Calculated properties

GW (G0W0 from LDA) run on B2NP [#115], +4.5% strain along [001], no Poisson relaxation finished: theoretical smallest direct gap = 1.803 eV
r²SCAN run on HMgNTi2 [#160] finished: density = 3.86 g/cm³, cohesive energy = 4.58 eV/atom, states at Fermi level = 0.404 per eV per atom
GGA-PBEsol run on Ba2NaO [#67] finished: rise of the phonon-limited resistivity with temperature at 300 K = 0.35 % per K
GGA-PBE run on body-centered cubic potassium, pressurized to 6 GPa finished: density of states within about 0.2 eV of the Fermi level = 0.711 states/eV per atom, mean Fermi velocity = 7.160 10⁵ m/s, shear modulus (Hill average) = 3.19 GPa, Young's modulus (Hill average) = 9.13 GPa, elastic constant C11 = 23.17 GPa, elastic constant C12 = 20.93 GPa; vs experiment: K (A2, Im-3m) at ambient pressure: C12 3.14 GPa (single crystal, 298 K, adiabatic); K (Im-3m) at ambient pressure: Young's modulus 3.52 GPa; K (bcc, Im-3m) at ambient pressure: shear modulus 1.3 GPa; K (cubic, Im-3m) at ambient pressure: C11 3.7 GPa (single crystal, 295 K)
r²SCAN run on GaHfN3Zn [#160] finished: energy of formation = -1.0 eV/atom
GGA-PBEsol run on C2MoNbZr [#160] finished: theoretical band gap = 0.0 eV
r²SCAN run on FNa5O16Si4Y4 [#82] finished: net moment = 0.0 μB/atom
GGA-PBE run on ordered W0.5Mo0.5N [#51], +1% axial strain in the [010] direction finished: density of states within about 0.2 eV of the Fermi level = 0.431 states/eV per atom, energy relative to the unstrained cell = 1.511 meV/atom, uniaxial stress, positive in tension = 4.914 GPa
r²SCAN run on PdBe3B2 [Imm2] finished: density = 5.09 g/cm³, cohesive energy = 4.57 eV/atom, states at Fermi level = 0.03 per eV per atom
r²SCAN run on RaRh2 [Fd-3m] (remark: the magnetic order is undecided) finished: largest atomic moment = 0.22 μB, magnetisation = 0.08 T, size of the spin polarisation at Fermi level = 36 %, lead of parallel spins over the best other order = 5 meV per magnetic atom
PBE0 run on cesium auride [#221], pressurized to 1.5 GPa finished: theoretical smallest direct gap = 2.001 eV
GGA-PBEsol run on As2Cu2Sr [#139] finished: density of states within about 0.2 eV of the Fermi level = 0.387 states/eV per atom
r2SCAN+rVV10 run on calcite calcium carbonate, pressurized to 10 GPa finished: theoretical band gap = 5.8 eV
PET-OMAD-S (machine-learned potential) run on CdZnSe2 [P-4m2] (remark: without LO-TO splitting) finished: top optical phonon = 201 cm-1
PET-MAD-S 1.6+D3(BJ) (machine-learned potential) run on ordered In0.5Ga0.5S [#156], 2D slab, 3-layer finished: cleavage energy = 0.3 J/m2
r2SCAN+U run on NaO8V2W [#3] finished: density = 5.24 g/cm³
GGA-PBE run on calcium antimonide [#164] (remark: doubtful: it relaxed to a cell whose proportions differ from the given one's by over 8%) finished: volume = 34 Å³/atom
r2SCAN+U run on Ag6F9V2 [#15] (remark: the magnetic order is undecided) finished: largest atomic moment = 1.48 μB, magnetisation = 0.19 T, size of the spin polarisation at Fermi level = 74 %, lead of parallel spins over the best other order = 0.0 meV per magnetic atom
BLYP run on CuInNi [#107] finished: density of states within about 0.2 eV of the Fermi level = 0.516 states/eV per atom, mean Fermi velocity = 6.821 10⁵ m/s
DFT-LDA run on Al3CoIr2 [#164] finished: energy of mixing from CoAl and IrAl in the Pm-3m structure = 7.795 meV/atom
GGA-PBEsol run on HfN2Ta [#187] (remark: without LO-TO splitting) finished: top optical phonon = 659 cm-1
r²SCAN run on CrSbO3 [Pnma] finished: largest altermagnetic splitting = 0.31 eV, mean altermagnetic splitting = 0.048 eV, lead of the best altermagnetic order over the best other = 1.4 meV per magnetic atom
r2SCAN+rVV10 run on AcC9 [P-3m1] finished: theoretical band gap = 0.0 eV
MS2 run on lucabindiite (As4ClKO6) finished: volume = 18 Å³/atom; vs experiment: volume 17.68 Å³/atom (diffraction)